Calculated properties

## hexagonal Al2LaCaSi2 (P-6m2)
r2SCAN results
density: 3.52 g/cm3
energy above the convex hull of competing phases: 25 meV atom⁻¹
cohesive energy per atom: 4.33 eV/atom
density of states at the Fermi level: 0.40 per eV per atom

## KLiSe (P4/nmm)
r2SCAN results
net magnetization: 0.00 Bohr magnetons per atom

## corundum-type In2O3 (10-11), 9.2 Å thick film
HSE06@PBE results
calculated energy band gap: 2.20 eV
experimental value: bulk In2O3 (rhombohedral (corundum-type), from the matched diffraction card and hexagonal indexing, R-3c): optical gap = 3.08 eV (powder, UV-visible absorption)

## Hf (P6/mmm)
r2SCAN results
elastic tensor component C13: 45.57 GPa
elastic tensor component C33: 259.2 GPa
elastic tensor component C44: 58.92 GPa
polarization-averaged intraband plasma energy: 3.491 eV
basal-plane Drude plasma energy ħω_p: 3.556 eV
(ρλ)_avg over directions: 17.46 10⁻¹⁶ Ω m²

## orthorhombic Ra3SiO (Pnma)
r²SCAN+rVV10 results
density: 7.16 g/cm3
energy above the convex hull of competing phases: 19 meV atom⁻¹
cohesive energy per atom: 3.79 eV/atom

## orthorhombic AuK2Sb (Cmcm)
HSEsol results
average volume per atom: 33.1 Å^3/atom

## BeZnS2 (P3m1)
PBEsol results
Debye characteristic temperature from elastic data: 465.7 K

## CrSi2 (P6422)
r2SCAN results
average volume per atom: 11.6 Å^3/atom
experimental value: volume = 12.02 Å³/atom (diffraction)

## cubic Al3Ag (Pm-3m)
PBE results
average volume per atom: 17.0 Å^3/atom

## hexagonal Cu2La (P6/mmm), at 2.5 gigapascals
PBEsol results
electronic density of states near the Fermi level (within about 0.2 eV): 0.600 states/eV per atom
average vF: 5.419 10⁵ m/s
polarization-averaged intraband plasma energy: 5.330 eV
basal-plane Drude plasma energy ħω_p: 5.738 eV
ħω_p,c: 4.403 eV
(ρλ)_avg over directions: 10.72 10⁻¹⁶ Ω m²

## cubic LuH2, +2.25% (001) biaxial strain
PBEsol results
average volume per atom: 10.4 Å^3/atom
experimental value: unstrained LuH2 (Fm-3m): volume = 10.62 Å³/atom (diffraction)

## FeBi2 (I4/mcm)
r2SCAN results
largest atomic magnetic moment: 2.98 μ_B
magnetization: 0.00 T
spin polarization ratio at the Fermi energy (absolute value): 0.0 %
lowest energy among non-FM spin configurations, referenced to FM: -16 meV per magnetic atom

## cubic ReO3 (Pm-3m), -3% (111) biaxial strain
PBEsol results
remark: doubtful
electronic density of states near the Fermi level (within about 0.2 eV): 0.210 states/eV per atom

## Ga2AlN3 (I-4m2)
GLLB-SC results
calculated minimum direct energy gap: 3.978 eV
experimental value: Ga2AlN3 (alloy, P63mc): band gap = 4.09 eV (film, photoluminescence peak)

## rocksalt YC
r2SCAN results
density: 5.09 g/cm3
energy above the convex hull of competing phases: 379 meV atom⁻¹
cohesive energy per atom: 5.95 eV/atom
density of states at the Fermi level: 0.79 per eV per atom

## Li2Co4O5 (I-4m2)
r2SCAN results
net magnetization: 0.00 Bohr magnetons per atom

## orthorhombic HeCoF3 (Cmmm)
r²SCAN+U results
density: 3.60 g/cm3
energy above the convex hull of competing phases: 34 meV atom⁻¹

## hexagonal NbBaS3 (P6_3/mmc)
r2SCAN results
ΔHf: -1.75 eV/atom

## tetragonal MoW3O12 (P4mm), nitrogen-on-oxygen substitution (site 5 of 6), with 8.33% nitrogen
PBE+rVV10L results
net spin magnetic moment per cell: 0.942 μ_B
maximum site-projected spin moment: 0.291 μ_B

## Ga2TeSe (P-6m2), neutral Li interstitial, 32-atom cell
r²SCAN+D3(BJ) results
maximum displacement of a host atom from its unrelaxed position: 0.091 Å

## (Mg, Te) co-doped GaP–45% InP (10^18.85 cm⁻³ Mg, 10^18.8 cm⁻³ Te) annealed at 475 °C after growth at 1000 °C in 10^−1 bar of hydrogen at anion share 0.5
HSE (33% exact exchange) defect energies in mass action results
log10 of the p-type carrier density in 1/cm³: 17.87

## triclinic K3SbS2F4 (P1)
r²SCAN+rVV10 results
average volume per atom: 21.4 Å^3/atom

## orthorhombic Co2MnTiAs2 (Pmn2_1)
r2SCAN results
remark: the magnetic order is undecided
net magnetization: 0.00 Bohr magnetons per atom

## rhombohedral B2AsSb (R3m), uniaxial strain ∥ [0001]: +1.5%
LDA results
me*: 0.29 m_0